DFT results

r2SCAN meta-GGA run on CuMn2O4 in I41/amd finished: volume = 10.2 Å³/atom; vs observed: CuMn2O4 (Fd-3m): volume 10.25 Å³/atom (diffraction)
DFT (PBEsol) run on 2H-SiC in P63mc, +0.8% biaxial strain in the (0001) plane finished: lowest optical phonon at the zone centre (negative if imaginary) = 253.7 cm⁻¹, mean lattice thermal conductivity at 300 K = 425.1 W/(m K), lattice thermal conductivity across the c axis at 300 K = 441.7 W/(m K), lattice thermal conductivity along the c axis at 300 K = 391.8 W/(m K), mean lattice thermal conductivity at 300 K with a single isotope of each element = 477.3 W/(m K); vs observed: unstrained SiC (6H, P63mc): thermal conductivity 273 W/(m K) (single crystal, along c, 300 K, semi-insulating); unstrained SiC (hexagonal (listed as wurtzite), P63mc): thermal conductivity 4.9 W/(cm K), or 490 W/(m K); unstrained SiC (hexagonal α, P63mc): thermal conductivity 490 W/(m K) (single crystal, in the basal plane, 298 K)
PET-OMat-S (machine-learned potential) run on BN in F-43m, +1% biaxial strain in the (110) plane finished: volume = 6.0 Å³/atom; vs observed: unstrained BN (F-43m): volume 5.91 Å³/atom (diffraction)
DFT (PBE) run on UVB4 in #65 finished: formation energy = -0.65 eV/atom